spinel ZnGa2O4 by PBEsol (remark: without LO-TO splitting) -> highest zone-center phonon 685 cm-1 [expt.: highest zone-centre phonon = 714 cm⁻¹ (Raman)]
InGa2As3 [I-4m2] by PET-OMAD-S (machine-learned potential) (remark: without LO-TO splitting) -> highest zone-center phonon 246 cm-1